Simulation summary

* B1 NaCl: DFT (LDA) (remark: without LO-TO splitting) top zone-centre optical mode 195 cm⁻¹ [experiment: NaCl (Fm-3m): highest zone-centre phonon = 164 cm⁻¹ (film, far-infrared transmission)]